DFT results

| Crystal | Space group | Case | Method | E_vac − E_VBM [eV] | experimental value |
|---|---|---|---|---|---|
| trigonal LuCuS2 | No. 156 | (20-21) face, top layer S, then Lu, from the bulk band edges | HSE | 5.84 | - |
| chalcopyrite CuAlTe2 | - | (110) face | r2SCAN+rVV10 | 5.19 | - |
| tetragonal ordered Cd0.5Zn0.5SnAs2 | No. 82 | (001) face, top layer a half layer of As, then ZnSn, from the bulk band edges | r2SCAN+rVV10 | 5.11 | - |
| wurtzite-derived BeSiN2 | - | (010) face, top layer BeSiN2, then BeSiN2, from the bulk band edges | r²SCAN | 7.05 | - |
| rhombohedral MnSiF6 | No. 148 | (01-12) face | r2SCAN+U | 8.36 | - |
| cubic ordered Mg0.25Cd0.75Te | No. 215 | (210) face, top layer a half layer of Cd, then a half layer of Te, Mg (out of MgCd) and 2 Te, from the bulk band edges | r2SCAN+rVV10 | 5.44 | - |
| Cs2AgBiCl6 double perovskite | No. 225 | (111) face | r2SCAN+rVV10 | 5.47 | Cs2AgBiCl6 (Fm-3m): surface ionisation energy 6 eV (film, UPS) |
| orthorhombic SrLaAgSTe2 | No. 63 | (010) face, d_slab = 7.2 Å | WC | 4.00 | - |
| orthorhombic Na2CuAs | No. 63 | (110) face, top layer Na, then As, from the bulk band edges | r²SCAN | 2.83 | - |
| δ-Y2S3 | No. 11 | (10-2) face | r²SCAN | 6.61 | - |
| monoclinic C2H10CdCl4N2 | No. 14 | (100) face, top layer H, then 2 H, from the bulk band edges | r2SCAN+rVV10 | 6.37 | - |
| MgCdS2 | P-4m2 | (100) surface, 6.1 Å film | GGA-PBEsol | 5.94 | - |
| Bi12SiO20 | I23 | (110) surface, ending in Bi over 3 O, from the bulk band edges | HSE | 6.13 | - |
| tetragonal In2AlPSb2 | No. 119 | (100) face, d_slab = 6.6 Å | r2SCAN+D4 | 4.88 | - |
| γ-Li3PS4 | - | (110) face, top layer Li, then S, Li and S, from the bulk band edges | r²SCAN | 6.03 | - |
| monoclinic Cs2CrH4F10 | No. 14 | (011) face, top layer HF (out of CsH2F), then HF2, CsH (out of CsH2F) and F, from the bulk band edges | HSE | 9.51 | - |
| tetragonal ordered Ba0.5Sr0.5CuSF | No. 99 | (100) face, top layer SrCuSF, then BaCuSF, from the bulk band edges | r²SCAN | 3.65 | - |
| tetragonal Zr2Ni2GaBi | No. 122 | (112) face, top layer GaBi, then 2 Ni, from the bulk band edges | r²SCAN | 5.05 | - |
| monoclinic Ga3N2O2F11 | No. 15 | (100) face | r2SCAN+rVV10 | 7.94 | - |
| monoclinic Cd3Se2S | No. 9 | (010) face, top layer Cd2Se2, then Cd2SeS, from the bulk band edges | r2SCAN+rVV10 | 6.10 | - |
| orthorhombic Ga5N2P3 | No. 44 | (100) face, d_slab = 3.6 Å | r²SCAN | 5.98 | - |
| double perovskite La2NiRuO6 | - | (001) face, top layer La2O2, then 2 O, from the bulk band edges | HSE | 3.26 | - |
| β-ReCl4 | P2/c | (010) surface, ending in Cl over Cl, from the bulk band edges | HSE | 7.33 | - |
| tetragonal AgTaO3 | - | (100) face, top layer O, then AgTaO, from the bulk band edges | r²SCAN | 6.38 | - |